formula	space group	method	remark	result	experimental value
In₅AuCa	#123	r2SCAN meta-GGA	-	volume per atom 24.9 A^3/atom	-
AlPbRbTe₃	#63	r2SCAN+rVV10	-	Rb 4p PDOS per atom integrated over occupied states 6.0; centroid of the occupied Rb 4p PDOS (E_VBM = 0) -11.51 eV; Pb 6s PDOS per atom integrated over occupied states 2.0; centroid of the occupied Pb 6s PDOS (E_VBM = 0) -7.31 eV; Pb 6p PDOS per atom integrated over occupied states 1.8; Al 3p PDOS per atom integrated over occupied states 1.8	-
CuNi₂Co	#123	r2SCAN meta-GGA	-	theoretical band gap 0.00 eV	-
cubic LaTiO3	Pm-3m	r2SCAN+U	-	E_hull 107 meV/atom; crystal density 6.34 g/cm³	-
PaCs₂O₄	#139	r2SCAN meta-GGA	-	volume per atom 21.4 A^3/atom	-
Mn2B2Al MAB phase	Cmmm	DFT (PBEsol)	-	near-Fermi-level density of states (DOS, window half-width ≈ 0.2 eV) 0.535 states/eV per atom; DOS spin polarization near E_F 21.09 %; maximum local spin moment 0.352 μ_B	ordered moment 0.71 μB (for Mn, 1.6 K, neutron powder diffraction)
NiB2SiO6	R-3	DFT (PBEsol)	-	net spin moment 0.20 Bohr magnetons per atom	-
AlCu	#62	r2SCAN meta-GGA	metallic, and in good metals electrons carry most of the heat	electronic thermal conductivity LσT at 300 K (Wiedemann–Franz) 120 W m-1 K-1; ratio of bulk to shear moduli (K/G) 1.95; v_l 6.07 km s⁻¹; transverse acoustic velocity 3.35 km s⁻¹; average elastic wave velocity v_m 3.73 km s⁻¹; Debye temperature T_D 469 K; glass limit of κ_lat 1.3 W m-1 K-1	-
ZrPtH	P4/nmm	r2SCAN meta-GGA	-	Zr 4d PDOS per atom integrated over occupied states 3.0; centroid of the occupied Zr 4d PDOS (E_F = 0) -3.32 eV; Pt 5d PDOS per atom integrated over occupied states 8.9; centroid of the occupied Pt 5d PDOS (E_F = 0) -3.43 eV; H 1s PDOS per atom integrated over occupied states 1.2; centroid of the occupied H 1s PDOS (E_F = 0) -5.97 eV	-
Fe₂MnCa₃O₈	#4	r2SCAN+U	-	hole eff. mass (b direction) 0.81 m₀; hole mass along the a-axis 1.3 m₀	-
Sc3Ni7B2	R-3m	r2SCAN meta-GGA	-	volume-specific absorption cross-section σ_abs/V of a small sphere in H₂O (400–700 nm) 17 μm²/μm³; volume-specific absorption cross-section σ_abs/V of a small sphere in H₂O (700–1350 nm) 4.8 μm²/μm³	-
RuGaBiO₆	#102	r2SCAN meta-GGA	-	average Bader volume of Bi 13.4 Å3; average Bader volume of Ga 7.2 Å3; average Bader volume of Ru 10.5 Å3; average Bader volume of O 12.1 Å3	-